First-principles data

Within r²SCAN + SOC, CaY2Ni9 (#160) is found to have a spin magnetization of 0.15 T. ScZnGa6 (#65) was studied in r2SCAN, where its CIELAB lightness L* equals 90, its a* equals 0.00, its CIELAB yellow-blue coordinate b* equals 2 and its CIELAB chroma C* equals 2. Within r²SCAN+U, AgMgCrF6 (#163) (at 300 K) is found to have a phonon thermal conductivity along the a axis of 2.6 W/m-K, a κL along b of 2.6 W/m-K and a lattice thermal conductivity along the c axis of 1.2 W/m-K. Nb2V3Ga (#194) was studied in r2SCAN, where its reflectance (λ = 450 nm) equals 57 %, its reflectance (λ = 550 nm) equals 57 %, its reflectance (λ = 633 nm) equals 60 % and its reflectance (λ = 650 nm) equals 60 %. CaRh2Si2 (I4/mmm) was studied in r2SCAN, where its B0 equals 131 GPa. Mobile electrons in RbBe2P3O10 (#15) was studied in r²SCAN + SOC, where its 600 K Seebeck coefficient when doped to 1e+18 carriers per cubic centimeter equals -505 μV K⁻¹, its 600 K Seebeck coefficient when doped to 1e+19 carriers per cubic centimeter equals -309 μV K⁻¹ and its 600 K Seebeck coefficient when doped to 1e+20 carriers per cubic centimeter equals -132 μV K⁻¹. Within r²SCAN+rVV10 with HSE06 band edges, CaSb2O6(10-11) with a monoclinic HfO2(10-1) overlayer is found to have a valence band offset Ev(HfO2) − Ev(CaSb2O6) of 1.90 eV and a conduction band offset Ec(HfO2) − Ec(CaSb2O6) of 2.77 eV. indium oxide (#62) was studied in r2SCAN, where its me* along a equals 0.14 mₑ, its effective electron mass in the b direction equals 0.16 mₑ and its effective mass of electrons along the crystallographic c axis equals 0.16 mₑ. As measured, In2O3 (Ia-3) has an electron mass of 0.3 m_e (crystalline). As measured, In2O3 (cubic, Ia-3) has an electron mass of 0.3 m_e. Within r²SCAN+U, MgZn2V3O8 (#12) is found to have a C44 of 68.4 GPa, a C55 of 64.2 GPa, a C66 of 21.1 GPa, a C15 of -21.1 GPa, a C25 of 16.8 GPa and a C35 of 1.4 GPa. Within MACE-MPA-0 (machine-learned potential), Ge4SO7 (#146) (remark: without LO-TO splitting) is found to have a highest-frequency Γ mode without LO–TO splitting of 634 cm⁻¹. Ni4TaNb3Sb4O24 (#1) was studied in r²SCAN+U, where its E_f equals -2.10 eV/atom. Within r²SCAN+U, CsCoPO4 (#14) is found to have an E_f of -2.27 eV/atom. Within r2SCAN, Y3Co4 (Immm) is found to have a net magnetization of 0.00 μB/atom. the CuZnOS(11-20) surface (#156) (6.6 Å film) was studied in r2SCAN, where its electronic DOS in a window of about ±0.2 eV centered on the Fermi energy equals 0.438 states/eV per atom. Within r²SCAN+rVV10, copper monotelluride (#164) is found to have an atomic volume of 23.8 Å^3/atom. Experimentally, CuTe (Pmmn) has a volume of 21.37 Å³/atom (diffraction). Within r²SCAN+rVV10 with HSE06 band edges, Dy on Cu's site in Cu3TaTe4 (P-43m) (remark: 4f levels left out) is found to have a (2+/1+) CTL above the VBM of 0.48 eV, a (2+/1+) CTL below the CBM of 1.24 eV, a (1+/0) CTL above the VBM of 1.19 eV, a (1+/0) CTL below the CBM of 0.53 eV, a (0/1-) CTL above the VBM of 1.57 eV and a (0/1-) CTL below the CBM of 0.15 eV.